When Y2Mo3O12 (yttrium molybdate) [#113] is calculated with r²SCAN, the conduction-band effective mass parallel to the ab plane is 2.3 m₀ and the electron effective mass along c is 1.6 m₀.

We ran r2SCAN+rVV10 on the (011) surface of P4 S13 V2 [#2] (terminated by 2 S over 2 S and S) and found that its magnetization integrated within the sphere around each topmost V atom is 1.15 μ_B.

We ran r²SCAN on Fe1 Ir2 Mn1 Ta2 Zn2 [#115] and found that its interband contribution to ε_2 at 3 eV is 19 and its interband contribution to ε_2 at 5 eV is 12.

When Ni1 Pd14 Zn1 [#38] is calculated with r²SCAN, the Ni 3d projected DOS at the Fermi level (states/eV per Ni atom) is 0.69, the Pd 4d projected DOS at the Fermi level (states/eV per Pd atom) is 1.03 and the Zn 3d projected DOS at the Fermi level (states/eV per Zn atom) is 0.007.

We ran r²SCAN on Ga1 Ni2 Pt6 [#136] and found that its electric field gradient V_zz at Ni is 4.38 ×10²¹ V/m², its Ni quadrupolar asymmetry parameter η_Q is 0.62, its Ni NQCC (absolute value) is 17.1 MHz, its highest Ni NQR frequency is 9.10 MHz, its electric field gradient V_zz at Ga is -2.98 ×10²¹ V/m² and its Ga quadrupolar asymmetry parameter η_Q is 0.83.

When F6 Sc1 V1 [#225] is calculated with r2SCAN+U, the first-neighbor distance r(V–F) is 1.94 Å and the first-neighbor distance r(Sc–F) is 2.01 Å.

When Cu1 O12 P4 Zn1 [#15] is calculated with r²SCAN, the m_h* at 3° from [10−1] is 41 m₀.

When Fe1 Mn2 Nb3 [#123] is calculated with r²SCAN, the on-site magnetic moment m_Mn is -0.08 μ_B and the on-site magnetic moment m_Fe is 1.82 μ_B.

We ran r²SCAN on the (01-12) surface of Ga1 Ge6 Ni11 O24 [#164] and found that its E_surf is 1.1 J/m2.

When Al8 Pd1 Ti2 [#123] is calculated with r²SCAN, the absorption cross section per unit volume of a small sphere in water from 400 to 700 nm is 13 μm²/μm³ and the absorption cross section per unit volume of a small sphere in water from 700 to 1350 nm is 6.3 μm²/μm³.

When dolomite calcium magnesium carbonate is calculated with an estimate of Ce³⁺'s light (PBEsol ΔSCF and a learned potential's force constants), the Ce(III) luminescence Stokes shift (est.) is 0.25 eV and the predicted full width at half maximum of each of the two Ce³⁺ emission sub-bands at 300 K is 211 meV.

When monoclinic LaTaO4(100) covered by tetragonal V3B2(100), fit 2 is calculated with r2SCAN+rVV10 with HSE06 band edges (remark: this method failed a lab check: a barrier's change between two metals on one substrate), the Schottky barrier Φ_n is 0.426 eV and the Schottky barrier Φ_p is 4.57 eV.

When LaY3N4 [P2/c] is calculated with r²SCAN, the 11 component of the elastic stiffness tensor in Voigt notation is 305 GPa, the 12 component of the elastic stiffness tensor in Voigt notation is 88.3 GPa, the 13 component of the elastic stiffness tensor in Voigt notation is 84.4 GPa, the 22 component of the elastic stiffness tensor in Voigt notation is 298 GPa, the 23 component of the elastic stiffness tensor in Voigt notation is 82.9 GPa and the 33 component of the elastic stiffness tensor in Voigt notation is 299 GPa.

We ran EAM (force field) on CoPd2Ni5 [Cmmm] and found that its lowest optical-branch frequency at the BZ center (negative for an imaginary mode) is 82.71 cm⁻¹.

We ran r²SCAN on 155Gd Mössbauer spectroscopy of Ca4GdO(BO3)3 (gadolinium calcium oxoborate) [#8] and found that its Gd isomer shift relative to the SmPd3 source is 0.53 mm/s, its signed quadrupole coupling constant (QCC) of Gd is -7.93 mm/s, its electric field gradient V_zz at Gd is -18.0 ×10²¹ V/m² and its Gd quadrupolar asymmetry parameter η_Q is 0.62.

When P1 Se2 Sn3 [#139] is calculated with r2SCAN+rVV10, the density of states at the Fermi level is 0.35 per eV per atom.

We ran GGA-PBEsol on As1 Li1 Sn1 [#166] and found that its stiffness matrix element C44 is 36.43 GPa, its Poisson's ratio (Voigt–Reuss–Hill average) is 0.232, its polycrystalline longitudinal sound velocity is 3.993 km/s, its shear sound speed (polycrystalline) is 2.358 km/s and its elastic Debye temperature θ_D is 278.7 K.

We ran r²SCAN on ordered Ba0.5Ca0.5F [#166] (calculated at 300 K) (remark: metallic, and in good metals electrons carry most of the heat; the lattice part leaves out scattering by electrons, so may be too high) and found that its lattice thermal conductivity along the a axis is 5.1 W/m-K, its LTC along the b-axis is 5.1 W/m-K and its lattice thermal conductivity along the c axis is 5.3 W/m-K.

We ran GGA-PBEsol on Pt4 Ru1 Ta1 [#216] (remark: without LO-TO splitting) and found that its top zone-centre optical mode is 319 cm⁻¹.

We ran HSE06+BSE on O11 Ta2 W2 [#166] and found that its lowest direct exciton binding energy is 0.810 eV and its index of refraction n at a wavelength of 589 nm accounting for electron-hole attraction is 2.146.

When Ac1 N6 Tm1 W2 [#15] is calculated with r²SCAN, the first-neighbor distance r(W–N) is 1.79 Å, the first-neighbor distance r(Tm–N) is 2.30 Å and the first-neighbor distance r(Ac–N) is 2.60 Å.

We ran r2SCAN+rVV10 on Cs1 Pu1 Se3 Zn1 [#63] and found that its opposite-spin valence band edge below the VBM is 1.29 eV and its E_CBM(opposite spin) − E_CBM is 1.04 eV.

We ran HSE on Al1 Cr3 Li4 O8 [#2] and found that its theoretical band gap E_g is 5.2 eV.

We ran r2SCAN+U on a neutral missing Ba atom (v_Ba) in hexagonal perovskite Ba3NiIr2O9 (Wyck. 2b, frac. coords. 0 0 0.25, Ba-rich environment) and found that its defect formation energy (no ionic relaxation) is 7.94 eV and its ΔM_tot is 2 μ_B.